Computed values

Y4GeO8 [Pnma] / r2SCAN / mean Bader charge (Y) 2.23 e / mean Bader charge (Ge) 2.39 e / mean Bader charge (O) -1.42 e
c-BP, evaluated at temperature T = 300 K / r2SCAN / lattice thermal conductivity 470 W/(m K) / isotopically pure lattice thermal conductivity 520 W/(m K) / lattice thermal conductivity in 100 nm grains 100 W/(m K) / lattice thermal diffusivity 230 mm²/s / isochoric heat capacity 2.07 MJ/(m³ K) / heat capacity weighted anharmonic linewidth percent of frequency 0.15; vs expt.: thermal conductivity = 500 W/(m K) (cubic, 298 K)
AlB2-type HfB2 [P6/mmm] / r2SCAN / plasma energy 4.8 eV / root mean square Fermi speed 1.02 ×10⁶ m/s / coupling weighted logarithmic mean phonon energy 39 meV / coupling weighted root mean square phonon energy 56 meV / lambda times mean square phonon energy 440 meV² / phonon energy below which half of lambda lies 25 meV
SnInRu [P4/nmm, No. 129] / r2SCAN / nearest neighbours (Ru–Sn) 2.73 Å / nearest neighbours (Ru–In) 2.80 Å
Cr3Si-type Mo<sub>3</sub>Si / HSE06+D3 / isotropic shear modulus 167 GPa / isotropic Young's modulus 424 GPa / isotropic Poisson's ratio 0.270 / elastic constant C11 590 GPa / elastic constant C12 166 GPa / elastic constant C13 166 GPa; vs expt.: Young's modulus = 294.2 GPa (293 K), C11 = 505 GPa (single crystal, nanoindentation)
Sn<sub>4</sub>Pt<sub>4</sub>Mn<sub>3</sub>Li [P-43m, No. 215] / HSE12s / volume 20.4 Å³ per atom
CrMg<sub>2</sub>LaH<sub>8</sub> [P-3m1, No. 164] / HSE06 / calculated band gap 1.15 eV
Li2SiTeO6 [R3] / r2SCAN / electron effective mass 0.67 electron masses
(20-1)-oriented TaOI<sub>2</sub>Cl surface [C2/m, No. 12] / r²SCAN+rVV10 / surface energy 0.11 J/m²
C<sub>6</sub>H<sub>16</sub>N<sub>2</sub>O<sub>6</sub>P<sub>2</sub>Pb [C2/c, No. 15] / r²SCAN+rVV10 / volume 9.1 Å³ per atom; vs expt.: volume = 9.24 Å³/atom (100 K, diffraction)
m-ZrO<sub>2</sub>, nearest-neighbor Vac<sub>O</sub>–Vac<sub>O</sub> pair / r2SCAN (remark: at or just beyond a band edge in HSE06) / transition level above valence band (-2/-3) 4.39 eV
Al<sub>2</sub>InN<sub>3</sub> [Cc, No. 9] / r2SCAN / shear modulus 101 GPa / Young's modulus 256 GPa / Poisson ratio 0.27 / density 4.90 g/cm³ / hydrostatic bulk modulus 184 GPa / universal anisotropy index 1.2
AlSr<sub>3</sub>SbO<sub>7</sub> [I4mm, No. 107] / r2SCAN (remark: signs depend on the cell's orientation) / piezoelectric stress coefficient (e15) -0.40 C/m² / piezoelectric stress coefficient (e31) -0.04 C/m² / piezoelectric stress coefficient (e33) -1.90 C/m²
NpTl<sub>2</sub>Cs<sub>3</sub>Cl<sub>9</sub> [P-3m1, No. 164] / r²SCAN+U / energy above hull 49 meV/atom / density 3.81 g/cm³
TaZrS<sub>4</sub> [C2/m, No. 12] / r²SCAN+rVV10 / states at Fermi level with spin-orbit coupling 0.36 per eV per atom / cohesive energy with spin-orbit coupling 5.79 eV/atom
MgZnSeS [R3m], interstitial H / HSE06 / transition level above valence band (+1/-1) 1.74 eV / transition level below conduction band (+1/-1) 1.28 eV
Rh<sub>9</sub>Sr<sub>2</sub>B<sub>6</sub> [P6/mmm, No. 191] / r2SCAN / absorption of a small sphere in water (400 to 700 nm) 21 μm²/μm³ / absorption of a small sphere in water (700 to 1350 nm) 5.9 μm²/μm³
TiS<sub>2</sub>O<sub>6</sub> [P-3m1, No. 164] / RPA@r²SCAN / formation energy -1.75 eV per atom
tetragonal HgCdTe<sub>2</sub>(112) [zincblende (110)]/chalcopyrite-type ZnSnSb<sub>2</sub>(110) interface, fit 4 / r²SCAN+rVV10 (remark: not checked against measurements) / valence offset (film less substrate) -0.40 eV / conduction offset (film less substrate) -0.40 eV
SnBiAgS<sub>4</sub> [Imma, No. 74] / r²SCAN+rVV10 / shear modulus 17.5 GPa / Young's modulus 48.0 GPa / Poisson ratio 0.37 / density 5.52 g/cm³ / hydrostatic bulk modulus 63.4 GPa / universal anisotropy index 1.1
V<sub>4</sub>CN [P-3m1, No. 164] / SevenNet-l3i5 (machine-learned potential) / elastic constant C44 55.64 GPa / Poisson's ratio (Hill average) 0.360 / longitudinal speed of sound in a polycrystal 7.096 km/s / transverse speed of sound in a polycrystal 3.318 km/s / elastic Debye temperature 504.1 K
high-temperature clinoenstatite (MgSiO<sub>3</sub>), H<sub>i</sub>, at the chemical potential limit most favorable to the defect / r²SCAN with HSE06 band edges / formation energy with Fermi level at valence band top (charge +1) -1.99 eV / formation energy with Fermi level at valence band top (charge 0) 3.52 eV / formation energy with Fermi level at valence band top (charge -1) 7.08 eV
Zn<sub>2</sub>Au<sub>4</sub>Sr<sub>3</sub> [C2/m, No. 12] / r2SCAN / states at Fermi level with spin-orbit coupling 0.47 per eV per atom
TeSe<sub>5</sub> [C2, No. 5], F<sub>Se</sub>, 4c (0.11, 0.62, 0.82) / r²SCAN+rVV10 with HSE06 band edges / emission width at 300 K (hole capture at charge -1) 0.27 eV